Calculated properties

Formula	Space group	Case	expt.	Theory	Volume [Å³ per atom]
Ru0.5Ge0.5O2	P42/mnm	configurationally random alloy	-	r2SCAN	10.0
ordered Sr0.5Ca0.5SO4	P-3m1	-	-	r2SCAN	14.8
K3B6O10Br	R3m	-	volume 13.08 Å³/atom (293 K, diffraction)	HSE06	13.2
Th2N2Te	I4/mmm	-	volume 21.81 Å³/atom (diffraction)	r2SCAN	22.2
ordered MgGeAs0.5P1.5	C2	-	-	r2SCAN	22.7
InAgZr4	Cmmm	-	-	r2SCAN	21.8
Ru2VLu	Fm-3m	-	-	HSE06	15.6
LaYAl2O6	R32	-	-	PBEsol	10.5
Ga4Er2Ba6O15	P2/c	-	-	r2SCAN	16.1
La2Ca3N4	Cmc21	-	-	r2SCAN	17.8
AlPt6Pd	P4/mmm	-	-	r2SCAN	14.9
PtLa	Pnma	-	-	r2SCAN	25.3
C6H4BrN3	Fdd2	-	-	HSE06+D3(BJ)	12.0
Ni3Fe2V	P4/mmm	(001) in-plane biaxial strain of +0.8%	-	PBEsol	11.0
NbVPd6	P-6m2	-	-	PBEsol	14.6
SnInSr4N2	Amm2	-	-	r2SCAN+rVV10	25.3
IrHf6Se2	P-62m	-	-	r2SCAN	19.3
rhombohedral NiLaO3	-	-	volume 11.25 Å³/atom (diffraction)	r2SCAN+U	11.4
TiSb2P2	Amm2	-	-	rMS-RPBEl	21.6
Co2AgZn9	P4/mmm	-	-	r2SCAN	13.4
ordered FeAl0.5Ga0.5Ge	P4mm	-	-	vdW-DF3-opt1	14.1
Zn3Ba2	R-3m	-	-	PBEsol	31.5
Pd2Rb	Fd-3m	-	-	r2SCAN	21.2
Cu2GeSb2S6	Cc	non-spin-polarized	-	optB86b-vdW	23.6